Calculated properties

crystal  space group  case  observed  method  remark  result
ordered In0.5Ga0.5N  Pmc21  -  -  r²SCAN+rVV10  -  B0 169 GPa
AgPdInO4  Imma  T = 600 K  -  r²SCAN  -  frequency at which the normalised accumulated lattice thermal conductivity reaches 50% 63 cm-1; frequency at which the normalised accumulated lattice thermal conductivity reaches 90% 309 cm-1
Tl3OAt  P63/mmc  -  -  r²SCAN+rVV10  -  me* in the ab plane 0.16 mₑ; effective mass of electrons along the crystallographic c axis 2.1 mₑ
Ni3Si on Si(001), with segregated W  -  -  -  r²SCAN  -  interfacial energy 0.80 J/m2
GdYO2  P63/mmc  fluorine interstitial defect (F_i)  -  r²SCAN  with one O atom pushed out of its site  volume change on inserting one F atom 8.6 Å3
K2NaFeO3(111) surface  Cmme  -  -  r²SCAN  -  surface ionisation energy 2.21 eV
Cs2CdGeCl6  Fm-3m  -  -  WC  -  electron band mass 0.30 mₑ
CaCuF4  Pnc2  -  -  HSE  -  calculated Eg^dir 3.98 eV
Ga3NAs2  I-4m2  -  -  HSE  -  calculated lowest direct band-gap energy E_dir 0.307 eV
Ba2MgAu4Al3  P-4m2  -  -  r²SCAN  -  electric field gradient (EFG) Vzz at barium nuclei -3.98 ×10²¹ V/m²; electric field gradient asymmetry η at the barium nucleus 0.21; absolute value of the nuclear quadrupole coupling constant of barium 22.7 MHz; highest NQR transition frequency for Ba 11.4 MHz; electric field gradient (EFG) Vzz at magnesium nuclei 1.82 ×10²¹ V/m²; electric field gradient asymmetry η at the magnesium nucleus 0.00
TbB6  Pm-3m  -  -  r²SCAN  -  volume 9.8 A^3/atom
rock-salt lead(II) selenide  -  -  C44 = 15.9 GPa (rock salt, 298 K)  revPBE  -  elastic constant C33 104 GPa; elastic constant C44 17.2 GPa; elastic constant C66 17.2 GPa
Sc5Sb4Te  I4/m  -  -  r²SCAN+rVV10  -  stiffness matrix element C11 154 GPa; stiffness matrix element C12 38.7 GPa; stiffness matrix element C13 23.9 GPa; stiffness matrix element C33 172 GPa; stiffness matrix element C44 31.1 GPa; stiffness matrix element C66 46.0 GPa
Y2Ti2O7  C2/m  -  Y2Ti2O7 (Fd-3m): bulk modulus = 204 GPa (high-pressure X-ray diffraction)  r²SCAN  -  B0 128 GPa
AgNiFeF6  P-31c  -  -  r²SCAN+U shifted to the HSE06 gap  -  ordinary refractive index at 589 nm 1.64; index of refraction along c at a wavelength of 589 nm 1.63
MnFeBr4  C2/m  -  -  r²SCAN+U+rVV10  -  E above hull 2 meV per atom; ρ_calc 4.54 g cm⁻³